Simulation summary

At the GGA-PBEsol level, ScWN3 (P21/m) shows a lowest optical phonon at the zone centre (negative if imaginary) of 84.54 cm⁻¹, a mean linear thermal expansion coefficient at 300 K of 6.384 10⁻⁶/K, a mean Grüneisen parameter at 300 K of 0.717, a heat capacity at constant pressure at 300 K of 89.75 J/(mol K) and an entropy at 298.15 K of 89.50 J/(mol K). At the PBEsol+DMFT level, tetragonal V₅Se₄ (I4/m, no. 87) (under 12 GPa) shows an electronic heat capacity coefficient γ of 18.963 mJ/(mol K²). At the r²SCAN level, Ti2VFe (P4/mmm) shows an energy above hull of 18 meV/atom, a cohesive energy of 4.78 eV/atom, a states at Fermi level of 0.74 per eV per atom, an unenhanced Sommerfeld coefficient of 7.00 mJ/(mol K²) and a density of 5.87 g/cm³. According to r²SCAN, cubic MnRhPtCu (F-43m, no. 216) has an energy above hull of 82 meV/atom, a cohesive energy of 4.87 eV/atom, a states at Fermi level of 0.89 per eV per atom, an unenhanced Sommerfeld coefficient of 8.36 mJ/(mol K²), a density of 12.68 g/cm³ and a formation energy with spin-orbit coupling of -0.297 eV/atom. At the r²SCAN level, monoclinic Ba₃Y₂Cu₂PtO₁₀ (C2/m, no. 12) shows an isochoric heat capacity (50 K) of 77 J/(mol K), an isochoric heat capacity (100 K) of 184 J/(mol K), an isochoric heat capacity (200 K) of 313 J/(mol K), an isochoric heat capacity (298 K) of 373 J/(mol K), an isochoric heat capacity (600 K) of 427 J/(mol K) and an isochoric heat capacity (1000 K) of 441 J/(mol K). According to r²SCAN, monoclinic La₄MgIn (C2/m, no. 12) has an energy above hull of 43 meV/atom, a cohesive energy of 3.57 eV/atom, a states at Fermi level of 0.89 per eV per atom, an unenhanced Sommerfeld coefficient of 12.54 mJ/(mol K²) and a density of 5.85 g/cm³. According to PBEsol+DMFT, monoclinic Ni₄Au (C2/m, no. 12) has an electronic heat capacity coefficient γ of 133.85 mJ/(mol K²). At the PBEsol+DMFT level, Fe4CoGa5 (P4/mmm) (-2% biaxial strain in the (001) plane) shows an electronic heat capacity coefficient γ of 54.87 mJ/(mol K²). According to r²SCAN, orthorhombic TlRhUS₃ (Cmcm, no. 63) has an energy above hull of 51 meV/atom, a cohesive energy of 4.74 eV/atom, a states at Fermi level of 0.47 per eV per atom, an unenhanced Sommerfeld coefficient of 6.66 mJ/(mol K²), a density of 7.67 g/cm³ and a formation energy with spin-orbit coupling of -1.085 eV/atom. At the PBEsol+DMFT level, W3Nb (Cmcm) shows an electronic heat capacity coefficient γ of 3.708 mJ/(mol K²). According to r²SCAN, tetragonal CrNi₇As₂Te₂ (I4/mmm, no. 139) has an energy above hull of 125 meV/atom, a cohesive energy of 3.98 eV/atom, a states at Fermi level of 0.92 per eV per atom, an unenhanced Sommerfeld coefficient of 25.9 mJ/(mol K²), a density of 7.87 g/cm³ and a formation energy with spin-orbit coupling of -0.113 eV/atom. At the r²SCAN level, rhombohedral Zr₃TaV₈ (R3m, no. 160) shows an energy above hull of 73 meV/atom, a cohesive energy of 5.16 eV/atom, a states at Fermi level of 1.51 per eV per atom, an unenhanced Sommerfeld coefficient of 42.8 mJ/(mol K²), a density of 7.26 g/cm³ and a formation energy with spin-orbit coupling of 0.037 eV/atom. According to PBEsol+DMFT, orthorhombic Pd₅Ag₃ (Cmmm, no. 65) has an electronic heat capacity coefficient γ of 10.408 mJ/(mol K²). According to r²SCAN, rhombohedral SrMg₄ZnIn₂ (R-3m, no. 166) has an energy above hull of 108 meV/atom, a cohesive energy of 2.02 eV/atom, a states at Fermi level of 0.30 per eV per atom, an unenhanced Sommerfeld coefficient of 5.68 mJ/(mol K²) and a density of 4.07 g/cm³. At the PBEsol+DMFT level, Ti6N (P-31m) shows an electronic heat capacity coefficient γ of 19.341 mJ/(mol K²). According to r2SCAN, harmonic, orthorhombic chromium dioxide (CrO2) (Pbcn, no. 60) has a ratio of the lowest phonon gap's upper edge to its lower (1 if there is no gap) by r2SCAN of 1, a zero-point energy by r2SCAN of 75.7 meV per atom and a vibrational entropy at 298 K by r2SCAN of 41.7 J/(mol K). In the lab, CrO2 (P42/mnm) shows a standard entropy of 51 J/(mol K) (298 K). According to r²SCAN, monoclinic CrRh₂Pt₈ (C2/m, no. 12) has an energy above hull of 8 meV/atom, a cohesive energy of 5.57 eV/atom, a states at Fermi level of 1.19 per eV per atom, an unenhanced Sommerfeld coefficient of 30.8 mJ/(mol K²), a density of 18.45 g/cm³ and a formation energy with spin-orbit coupling of -0.130 eV/atom. According to r²SCAN, monoclinic HfPd₂Zn₂ (C2/c, no. 15) has an energy above hull of 63 meV/atom, a cohesive energy of 4.03 eV/atom, a states at Fermi level of 0.35 per eV per atom, an unenhanced Sommerfeld coefficient of 4.10 mJ/(mol K²), a density of 11.17 g/cm³ and a formation energy with spin-orbit coupling of -0.527 eV/atom. At the r²SCAN level, monoclinic MnNi₄Sn (C2/m, no. 12) shows an energy above hull of 96 meV/atom, a cohesive energy of 4.30 eV/atom, a states at Fermi level of 0.51 per eV per atom, an unenhanced Sommerfeld coefficient of 7.14 mJ/(mol K²), a density of 9.07 g/cm³ and a formation energy with spin-orbit coupling of -0.119 eV/atom. At the r²SCAN level, monoclinic CdSiAsP (Cc, no. 9) shows a vibrational entropy (50 K) of 15.6 J/(mol K), a vibrational entropy (100 K) of 41.2 J/(mol K), a vibrational entropy (200 K) of 86.0 J/(mol K), a vibrational entropy (298 K) of 118.8 J/(mol K), a vibrational entropy (600 K) of 184.0 J/(mol K) and a vibrational entropy (1000 K) of 234.0 J/(mol K). According to GGA-PBEsol, CaAuO2 (C2/m) has a lowest optical phonon at the zone centre (negative if imaginary) of 76.23 cm⁻¹, a mean electronic relative permittivity of 8.045, a mean linear thermal expansion coefficient at 300 K of 10.50 10⁻⁶/K, a mean Grüneisen parameter at 300 K of 1.294, a heat capacity at constant pressure at 300 K of 84.84 J/(mol K) and an entropy at 298.15 K of 102.56 J/(mol K). According to r2SCAN+U, rutile ferrous fluoride (FeF2) has a vibrational entropy (50 K) of 4.5 J/(mol K), a vibrational entropy (100 K) of 18.9 J/(mol K), a vibrational entropy (200 K) of 49.5 J/(mol K), a vibrational entropy (298 K) of 73.8 J/(mol K), a vibrational entropy (600 K) of 122.1 J/(mol K) and a vibrational entropy (1000 K) of 159.3 J/(mol K). Measurements on it find a standard entropy of 87 J/(mol K) (298.15 K, evaluated compilation). At the PBEsol+DMFT level, tetragonal VZnGa₂ (I-4m2, no. 119) (+1.2% [001] uniaxial strain) shows an electronic heat capacity coefficient γ of 6.224 mJ/(mol K²). At the r²SCAN level, hexagonal Ta₃SiC₂ (P6₃/mmc, no. 194) shows an energy above hull of 77 meV/atom, a cohesive energy of 7.87 eV/atom, a states at Fermi level of 0.47 per eV per atom, an unenhanced Sommerfeld coefficient of 6.60 mJ/(mol K²), a density of 12.87 g/cm³ and a formation energy with spin-orbit coupling of -0.576 eV/atom. At the GGA-PBEsol level, monoclinic ordered CuIn₀.₅Ga₀.₅O₂ (P2/m, no. 10) shows a lowest optical phonon at the zone centre (negative if imaginary) of 49.04 cm⁻¹, a mean linear thermal expansion coefficient at 300 K of 5.384 10⁻⁶/K, a mean Grüneisen parameter at 300 K of 0.838, a heat capacity at constant pressure at 300 K of 79.84 J/(mol K) and an entropy at 298.15 K of 92.40 J/(mol K). According to r²SCAN, hexagonal CaMn₆GaGe₅ (P-6m2, no. 187) has an energy above hull of 69 meV/atom, a cohesive energy of 3.60 eV/atom, a states at Fermi level of 0.42 per eV per atom, an unenhanced Sommerfeld coefficient of 12.7 mJ/(mol K²) and a density of 6.52 g/cm³. At the r²SCAN level, BaAu2Ga3 (C2/m) shows an energy above hull of 61 meV/atom, a cohesive energy of 3.40 eV/atom, a states at Fermi level of 0.43 per eV per atom, an unenhanced Sommerfeld coefficient of 6.06 mJ/(mol K²), a density of 9.02 g/cm³ and a formation energy with spin-orbit coupling of -0.513 eV/atom. According to r²SCAN, rhombohedral Hf₂ZrFe₉ (R-3m, no. 166) has an energy above hull of 25 meV/atom, a cohesive energy of 5.19 eV/atom, a states at Fermi level of 0.39 per eV per atom, an unenhanced Sommerfeld coefficient of 11.2 mJ/(mol K²), a density of 9.37 g/cm³ and a formation energy with spin-orbit coupling of -0.162 eV/atom. At the r2SCAN+rVV10 level, ScTe2 (Immm) shows an energy above hull of 56 meV/atom, a cohesive energy of 4.22 eV/atom, a states at Fermi level of 0.28 per eV per atom, an unenhanced Sommerfeld coefficient of 1.98 mJ/(mol K²), a density of 6.15 g/cm³ and a formation energy with spin-orbit coupling of -1.144 eV/atom. At the r²SCAN level, tetragonal LaMg₈ (I4/mmm, no. 139) shows an energy above hull of 62 meV/atom, a cohesive energy of 1.99 eV/atom, a states at Fermi level of 0.30 per eV per atom, an unenhanced Sommerfeld coefficient of 6.30 mJ/(mol K²) and a density of 2.47 g/cm³. At the r²SCAN level, tetragonal TaAu₄ (I4/mmm, no. 139) shows an energy above hull of 0.0 meV/atom, a cohesive energy of 4.39 eV/atom, a states at Fermi level of 0.40 per eV per atom, an unenhanced Sommerfeld coefficient of 4.70 mJ/(mol K²), a density of 18.42 g/cm³ and a formation energy with spin-orbit coupling of -0.077 eV/atom. At the r²SCAN level, Co₆₂P₂₅B₁₃ metallic glass (remark: a learned potential made the glass) shows a vibrational entropy at 300 K of 2.84 k_B per atom and a zero-point energy of 51.7 meV/atom.